{"formula": "Ga2SrTe4", "sg": "Cccm", "xc": "HSE06@PBE", "calculated minimum vertical band gap [eV]": 1.226, "experiment": "Ga2SrTe4 (I4/mcm): band gap 0.93 eV (powder, 295 K, diffuse reflectance)"}
{"formula": "Rh3ScY2", "sg": "P4/mmm", "xc": "PET-MAD-S 1.6 (machine-learned potential)", "compression modulus [GPa]": 111}
{"formula": "rhodium(111) coating on strontium stannate (001)", "xc": "r2SCAN+rVV10 with HSE06 band edges", "remark": "the interface didn't stay intact", "φBn [eV]": 0.53}
{"formula": "fluorite-type TiH2", "xc": "DFT (r2SCAN)", "volumetric mass density [g cm⁻³]": 3.88, "energy above the lowest-energy combination of other phases [meV per atom]": -60, "cohesion energy [eV per atom]": 3.65, "D(EF) [per eV per atom]": 0.50, "experiment": "density 3.752 g/cm³ (fcc); TiH2 (phase not stated): cohesive energy 3.59 eV per atom"}
{"formula": "Pb3K2Br8", "sg": "C2/m", "xc": "r2SCAN+rVV10", "heat of formation [eV per atom]": -1.31}
{"formula": "Au6Ti4N3", "sg": "P4/mmm", "xc": "DFT (r2SCAN)", "modulus of rigidity (G) [GPa]": 47, "elastic modulus (E) [GPa]": 128}
{"formula": "Al15Ga4AuLa5", "sg": "I4mm", "xc": "DFT (r2SCAN)", "R(450 nm) [%]": 57, "R(550 nm) [%]": 58, "R(633 nm) [%]": 62, "R(650 nm) [%]": 62}
{"formula": "Fe2Cu3CaSb2O12", "sg": "Pn-3", "xc": "r2SCAN+U", "modulus of rigidity (G) [GPa]": 103, "elastic modulus (E) [GPa]": 265}